Calculated properties

| crystal | space group | system | method | result | measured |
|---|---|---|---|---|---|
| Cd2SnO3 | P-3m1 | - | DFT (r2SCAN) | a-axis length 3.416 Å; unit-cell edge length c 8.450 Å; ρ 7.612 g/cm^3; mean nearest-neighbour (NN) spacing 2.402 Å | - |
| Al$_{3}$Ga$_{3}$N$_{5}$P | Pmm2 | uniaxially strained by -1.5% along [010] | DFT (r2SCAN) | a-axis length 3.265 Å; cell parameter along the b axis 3.226 Å; unit-cell edge length c 13.78 Å; ρ 4.475 g/cm^3; mean nearest-neighbour (NN) spacing 1.959 Å; distance from gallium to the closest atom in its first coordination shell 1.964 Å | - |
| InS | I4/mmm | at 1.5 GPa | hybrid DFT (HSE06) | a-axis length 3.951 Å; unit-cell edge length c 11.15 Å; ρ 5.606 g/cm^3; mean nearest-neighbour (NN) spacing 2.502 Å; distance from sulfur to the closest atom in its first coordination shell 2.502 Å; distance from sulfur to the furthest atom in its first coordination sphere 2.810 Å | InS (Pnnm) at ambient pressure: density 5.18 g/cm³ |
| AuTeI | P2$_{1}$/c | - | DFT (r2SCAN) | a-axis length 7.671 Å; cell parameter along the b axis 7.814 Å; unit-cell edge length c 7.304 Å; unit cell parameter beta 105.84 ° | a = 7.313, b = 7.624, c = 7.255 Å (crystal structure determination, on the paper's own axes) |
| Ga$_{3}$BP$_{4}$ | R3m | uniaxially strained by -2% along [0001] | DFT (r2SCAN) | a-axis length 3.720 Å; unit-cell edge length c 35.82 Å; ρ 3.990 g/cm^3; mean nearest-neighbour (NN) spacing 2.201 Å; distance from gallium to the closest atom in its first coordination shell 2.299 Å; distance from gallium to the furthest atom in its first coordination sphere 2.321 Å | - |
| CuAuS | Cmcm | - | DFT (r2SCAN) | a-axis length 3.941 Å; cell parameter along the b axis 6.996 Å; unit-cell edge length c 8.069 Å; ρ 8.735 g/cm^3; mean nearest-neighbour (NN) spacing 2.313 Å | - |
| AlB$_{2}$N$_{3}$ | Cm | at a pressure of 12 GPa | r²SCAN+rVV10 | a-axis length 5.527 Å; cell parameter along the b axis 2.603 Å; unit-cell edge length c 6.819 Å; ρ 3.105 g/cm^3; mean nearest-neighbour (NN) spacing 1.519 Å; distance from boron to the closest atom in its first coordination shell 1.459 Å | - |
| WSeS | C2/m | - | HSE06+D3 | a-axis length 26.36 Å; cell parameter along the b axis 3.203 Å; unit-cell edge length c 5.547 Å; ρ 8.554 g/cm^3; mean nearest-neighbour (NN) spacing 2.434 Å | - |